First-principles data

* tetragonal Ti$_3$NbCu$_2$ (space group P4/mmm, tetragonal), -1.2% biaxial strain in the (100) plane: PET-OMat-S (machine-learned potential) average volume per atom 15.5 Å^3/atom
* orthorhombic Bi$_3$CoO$_6$ (space group Cmc2$_1$, orthorhombic): r2SCAN+U shifted to the HSE06 gap calculated blueshift of the absorption onset from the bandgap 0.17 eV, direct-transition absorption onset at α = 10 × 10⁴ cm⁻¹ 2.99 eV, absorption coefficient at 589 nm from direct transitions 0.00 per μm, theoretical maximum power conversion efficiency of a 0.5 μm thick solar cell from direct absorption 8.8 %
* tetragonal AgMgPO$_4$ (space group I-4, tetragonal): DFT-r2SCAN (remark: signs depend on the cell's orientation) second harmonic generation (SHG) coefficient d$_{31}$ -0.93 pm/V, second harmonic generation (SHG) coefficient d$_{14}$ -0.10 pm/V
* rhombohedral Li$_3$Pm$_3$ZrSe$_8$ (space group R-3m, rhombohedral): r2SCAN+rVV10 shifted to the HSE06 gap (remark: 4f levels left out) calculated blueshift of the absorption onset from the bandgap 0.55 eV, direct-transition absorption onset at α = 10 × 10⁴ cm⁻¹ 2.88 eV, absorption coefficient at 589 nm from direct transitions 0.33 per μm, theoretical maximum power conversion efficiency of a 0.5 μm thick solar cell from direct absorption 13.6 %
* monoclinic SrP$_2$ (space group P2$_1$/c, monoclinic): DFT-r2SCAN max. polar LO freq. 428 cm^-1
* Nb5Sn (space group Cmmm): MACE-MPA-0 (machine-learned potential) formation energy per atom -0.09 eV/atom
* tetragonal MgPd$_2$Al$_2$ (space group P4/mbm, tetragonal): DFT-r2SCAN spectral reflectance R(λ) at 450 nm 56 %, spectral reflectance R(λ) at 550 nm 56 %, spectral reflectance R(λ) at 633 nm 53 %, spectral reflectance R(λ) at 650 nm 52 %
* α-ThSi2-type LaSi$_2$: r2SCANh unit cell dimension a 4.415 Å, lattice parameter c 13.488 Å; vs expt.: a = 4.305, c = 13.84 Å